Task: estimate the DFT (r2SCAN) result for Al3CuPd2Sc3 (space group P-62m, #189).
Answer: energy above the hull (EAH) 4 meV atom⁻¹, cohesive energy of the solid 4.64 eV atom⁻¹, density of states at the Fermi level 0.54 per eV per atom, bare linear specific-heat coefficient γb 11.43 mJ/(mol K²) and density 5.31 g/cm^3

Task: estimate the DFT (r2SCAN) result for La3Cu2Ag (space group P-3m1).
Answer: energy above the hull (EAH) 48 meV atom⁻¹, cohesive energy of the solid 3.89 eV atom⁻¹, density of states at the Fermi level 0.75 per eV per atom, bare linear specific-heat coefficient γb 10.56 mJ/(mol K²) and density 7.07 g/cm^3

Task: estimate the r²SCAN+rVV10 result for Ca2Zn2I (space group P63/mmc).
Answer: energy above the hull (EAH) 0.0 meV atom⁻¹, cohesive energy of the solid 2.61 eV atom⁻¹, density of states at the Fermi level 0.45 per eV per atom, bare linear specific-heat coefficient γb 5.25 mJ/(mol K²), density 4.13 g/cm^3 and formation energy E_f calculated with spin–orbit coupling (SOC) -0.750 eV atom⁻¹

Task: estimate the DFT (r2SCAN) result for Co2MnV (space group Fm-3m, #225).
Answer: energy above the hull (EAH) 0.0 meV atom⁻¹, cohesive energy of the solid 4.55 eV atom⁻¹, density of states at the Fermi level 0.66 per eV per atom, bare linear specific-heat coefficient γb 6.20 mJ/(mol K²) and density 7.83 g/cm^3

Task: estimate the DFT (r2SCAN) result for IrMoNb2 (space group P4/mmm, #123).
Answer: energy above the hull (EAH) 50 meV atom⁻¹, cohesive energy of the solid 6.75 eV atom⁻¹, density of states at the Fermi level 0.67 per eV per atom, bare linear specific-heat coefficient γb 6.32 mJ/(mol K²), density 12.01 g/cm^3 and formation energy E_f calculated with spin–orbit coupling (SOC) -0.346 eV atom⁻¹

Q: What does DFT (r2SCAN) give for CoIr3 (space group Pmmn, #59)?
A: The energy above the hull (EAH) is 36 meV atom⁻¹, the cohesive energy of the solid is 6.49 eV atom⁻¹, the density of states at the Fermi level is 0.85 per eV per atom, the bare linear specific-heat coefficient γb is 8.00 mJ/(mol K²), the density is 19.5 g/cm^3 and the formation energy E_f calculated with spin–orbit coupling (SOC) is 0.032 eV atom⁻¹.

Q: What does DFT (r2SCAN) give for Sc6GaS5 (space group C2/m)?
A: The energy above the hull (EAH) is 18 meV atom⁻¹, the cohesive energy of the solid is 5.35 eV atom⁻¹, the density of states at the Fermi level is 0.40 per eV per atom, the bare linear specific-heat coefficient γb is 11.3 mJ/(mol K²) and the density is 3.78 g/cm^3.

Task: estimate the DFT (r2SCAN) result for Ba5N5P (space group C2/m, #12).
Answer: energy above the hull (EAH) 0.0 meV atom⁻¹, cohesive energy of the solid 4.31 eV atom⁻¹, density of states at the Fermi level 0.21 per eV per atom, bare linear specific-heat coefficient γb 5.6 mJ/(mol K²) and density 4.96 g/cm^3

Q: What does DFT (r2SCAN) give for Ni8PdY3 (space group R3m, #160)?
A: The energy above the hull (EAH) is 55 meV atom⁻¹, the cohesive energy of the solid is 4.84 eV atom⁻¹, the density of states at the Fermi level is 0.83 per eV per atom, the bare linear specific-heat coefficient γb is 23.4 mJ/(mol K²) and the density is 8.13 g/cm^3.

Task: estimate the DFT (r2SCAN) result for CoIr5Ga6 (space group Cmmm).
Answer: energy above the hull (EAH) 25 meV atom⁻¹, cohesive energy of the solid 5.19 eV atom⁻¹, density of states at the Fermi level 0.24 per eV per atom, bare linear specific-heat coefficient γb 6.8 mJ/(mol K²), density 14.65 g/cm^3 and formation energy E_f calculated with spin–orbit coupling (SOC) -0.382 eV atom⁻¹

Q: What does DFT (r2SCAN) give for Mg2CrIr5B2 (space group P4/mbm)?
A: The energy above the hull (EAH) is 0.0 meV atom⁻¹, the cohesive energy of the solid is 5.96 eV atom⁻¹, the density of states at the Fermi level is 0.20 per eV per atom, the bare linear specific-heat coefficient γb is 4.8 mJ/(mol K²), the density is 13.9 g/cm^3 and the formation energy E_f calculated with spin–orbit coupling (SOC) is -0.454 eV atom⁻¹.

Task: estimate the DFT (r2SCAN) result for Ni12Sn3Ti (space group P4/mmm, #123).
Answer: energy above the hull (EAH) 4 meV atom⁻¹, cohesive energy of the solid 4.61 eV atom⁻¹, density of states at the Fermi level 0.45 per eV per atom, bare linear specific-heat coefficient γb 16.8 mJ/(mol K²), density 9.39 g/cm^3 and formation energy E_f calculated with spin–orbit coupling (SOC) -0.212 eV atom⁻¹

Q: What does DFT (r2SCAN) give for Ca5In6Mg (space group Immm, #71)?
A: The energy above the hull (EAH) is 31 meV atom⁻¹, the cohesive energy of the solid is 2.73 eV atom⁻¹, the density of states at the Fermi level is 0.33 per eV per atom, the bare linear specific-heat coefficient γb is 9.2 mJ/(mol K²) and the density is 4.63 g/cm^3.

Task: estimate the DFT (r2SCAN) result for Ba5Ca4Sr4 (space group Cm, #8).
Answer: energy above the hull (EAH) 13 meV atom⁻¹, cohesive energy of the solid 1.98 eV atom⁻¹, density of states at the Fermi level 0.70 per eV per atom, bare linear specific-heat coefficient γb 21.4 mJ/(mol K²) and density 2.73 g/cm^3

Task: estimate the DFT (r2SCAN) result for WMo (space group P-1).
Answer: energy above the hull (EAH) 9 meV atom⁻¹, cohesive energy of the solid 6.80 eV atom⁻¹, density of states at the Fermi level 0.44 per eV per atom, bare linear specific-heat coefficient γb 2.08 mJ/(mol K²), density 14.72 g/cm^3 and formation energy E_f calculated with spin–orbit coupling (SOC) 0.009 eV atom⁻¹

Q: What does DFT (r2SCAN) give for TiRhPdPt (space group Pmmm)?
A: The energy above the hull (EAH) is 31 meV atom⁻¹, the cohesive energy of the solid is 5.74 eV atom⁻¹, the density of states at the Fermi level is 0.80 per eV per atom, the bare linear specific-heat coefficient γb is 7.52 mJ/(mol K²), the density is 12.92 g/cm^3 and the formation energy E_f calculated with spin–orbit coupling (SOC) is -0.760 eV atom⁻¹.

Task: estimate the r²SCAN+rVV10 result for SSb5Sr8 (space group I-4, #82).
Answer: energy above the hull (EAH) 41 meV atom⁻¹, cohesive energy of the solid 3.72 eV atom⁻¹, density of states at the Fermi level 0.52 per eV per atom, bare linear specific-heat coefficient γb 17.2 mJ/(mol K²), density 4.69 g/cm^3 and formation energy E_f calculated with spin–orbit coupling (SOC) -1.398 eV atom⁻¹

Task: estimate the DFT (r2SCAN) result for Ta4C2AsP (space group P-6m2).
Answer: energy above the hull (EAH) 14 meV atom⁻¹, cohesive energy of the solid 7.41 eV atom⁻¹, density of states at the Fermi level 0.30 per eV per atom, bare linear specific-heat coefficient γb 5.60 mJ/(mol K²), density 12.81 g/cm^3 and formation energy E_f calculated with spin–orbit coupling (SOC) -0.744 eV atom⁻¹

Q: What does DFT (r2SCAN) give for CoGaMn4N2 (space group P-6m2, #187)?
A: The energy above the hull (EAH) is 148 meV atom⁻¹, the cohesive energy of the solid is 4.07 eV atom⁻¹, the density of states at the Fermi level is 0.44 per eV per atom, the bare linear specific-heat coefficient γb is 8.32 mJ/(mol K²) and the density is 6.85 g/cm^3.

Task: estimate the DFT (r2SCAN) result for Ce2HRh6 (space group Fm-3m, #225).
Answer: energy above the hull (EAH) 0.0 meV atom⁻¹, cohesive energy of the solid 5.39 eV atom⁻¹, density of states at the Fermi level 0.78 per eV per atom, bare linear specific-heat coefficient γb 16.65 mJ/(mol K²) and density 11.2 g/cm^3

Q: What does DFT (r2SCAN) give for ordered Ta0.5Nb2.5Pt (space group P-4m2, #115)?
A: The energy above the hull (EAH) is 0.0 meV atom⁻¹, the cohesive energy of the solid is 6.89 eV atom⁻¹, the density of states at the Fermi level is 1.21 per eV per atom, the bare linear specific-heat coefficient γb is 11.40 mJ/(mol K²), the density is 12.44 g/cm^3 and the formation energy E_f calculated with spin–orbit coupling (SOC) is -0.472 eV atom⁻¹.

Task: estimate the DFT (r2SCAN) result for Co3Mg3Si8 (space group F-43m, #216).
Answer: energy above the hull (EAH) 96 meV atom⁻¹, cohesive energy of the solid 4.27 eV atom⁻¹, density of states at the Fermi level 0.40 per eV per atom, bare linear specific-heat coefficient γb 13.2 mJ/(mol K²) and density 3.92 g/cm^3

Task: estimate the DFT (r2SCAN) result for Ba2Sn3Zn (space group Pmm2, #25).
Answer: energy above the hull (EAH) 41 meV atom⁻¹, cohesive energy of the solid 3.18 eV atom⁻¹, density of states at the Fermi level 0.43 per eV per atom, bare linear specific-heat coefficient γb 6.12 mJ/(mol K²), density 5.74 g/cm^3 and formation energy E_f calculated with spin–orbit coupling (SOC) -0.632 eV atom⁻¹

Task: estimate the DFT (r2SCAN) result for Cu2LaSi (space group R-3m, #166).
Answer: energy above the hull (EAH) 82 meV atom⁻¹, cohesive energy of the solid 4.52 eV atom⁻¹, density of states at the Fermi level 0.63 per eV per atom, bare linear specific-heat coefficient γb 5.92 mJ/(mol K²) and density 6.59 g/cm^3

Q: What does DFT (r2SCAN) give for full-Heusler Ga2IrLi?
A: The energy above the hull (EAH) is 0.0 meV atom⁻¹, the cohesive energy of the solid is 4.13 eV atom⁻¹, the density of states at the Fermi level is 0.36 per eV per atom, the bare linear specific-heat coefficient γb is 3.36 mJ/(mol K²), the density is 10.27 g/cm^3 and the formation energy E_f calculated with spin–orbit coupling (SOC) is -0.527 eV atom⁻¹.
When Ga2IrLi (Fm-3m) is measured, the Sommerfeld coefficient is 5.52 mJ/(mol K²) (by heat capacity, on a polycrystal).

Task: estimate the DFT (r2SCAN) result for V5RhPt4 (space group P4/mmm).
Answer: energy above the hull (EAH) 42 meV atom⁻¹, cohesive energy of the solid 5.74 eV atom⁻¹, density of states at the Fermi level 0.63 per eV per atom, bare linear specific-heat coefficient γb 14.8 mJ/(mol K²), density 13.43 g/cm^3 and formation energy E_f calculated with spin–orbit coupling (SOC) -0.586 eV atom⁻¹

Task: estimate the DFT (r2SCAN) result for As2CaRh5 (space group Immm, #71).
Answer: energy above the hull (EAH) 65 meV atom⁻¹, cohesive energy of the solid 4.94 eV atom⁻¹, density of states at the Fermi level 0.57 per eV per atom, bare linear specific-heat coefficient γb 10.72 mJ/(mol K²) and density 8.95 g/cm^3

Q: What does DFT (r2SCAN) give for CrRu4V5 (space group P4/mmm, #123)?
A: The energy above the hull (EAH) is 20 meV atom⁻¹, the cohesive energy of the solid is 5.49 eV atom⁻¹, the density of states at the Fermi level is 0.83 per eV per atom, the bare linear specific-heat coefficient γb is 19.6 mJ/(mol K²) and the density is 8.92 g/cm^3.

Q: What does DFT (r2SCAN) give for AgCa2Ga5 (space group Cmcm, #63)?
A: The energy above the hull (EAH) is 51 meV atom⁻¹, the cohesive energy of the solid is 3.08 eV atom⁻¹, the density of states at the Fermi level is 0.35 per eV per atom, the bare linear specific-heat coefficient γb is 6.56 mJ/(mol K²) and the density is 5.43 g/cm^3.

Q: What does DFT (r2SCAN) give for GaNi8Sc3 (space group R3m, #160)?
A: The energy above the hull (EAH) is 17 meV atom⁻¹, the cohesive energy of the solid is 4.80 eV atom⁻¹, the density of states at the Fermi level is 0.84 per eV per atom, the bare linear specific-heat coefficient γb is 23.8 mJ/(mol K²) and the density is 7.18 g/cm^3.

Q: What does DFT (r2SCAN) give for Sc4NiAu3 (space group P4/mmm)?
A: The energy above the hull (EAH) is 17 meV atom⁻¹, the cohesive energy of the solid is 4.63 eV atom⁻¹, the density of states at the Fermi level is 0.63 per eV per atom, the bare linear specific-heat coefficient γb is 12.00 mJ/(mol K²), the density is 9.34 g/cm^3 and the formation energy E_f calculated with spin–orbit coupling (SOC) is -0.772 eV atom⁻¹.

Task: estimate the DFT (r2SCAN) result for AlSb3Zr2 (space group P-4m2, #115).
Answer: energy above the hull (EAH) 0.0 meV atom⁻¹, cohesive energy of the solid 4.42 eV atom⁻¹, density of states at the Fermi level 0.33 per eV per atom, bare linear specific-heat coefficient γb 4.68 mJ/(mol K²), density 7.00 g/cm^3 and formation energy E_f calculated with spin–orbit coupling (SOC) -0.648 eV atom⁻¹